PET-MAD-S 1.6 (machine-learned potential) gives rhombohedral bismuth an atomic volume of 36.8 Å³/atom. In the lab, it shows a volume of 35.38 Å³/atom (diffraction).
optB86b-vdW predicts that RhSbTe (P213) has an atomic volume of 22.3 Å³/atom.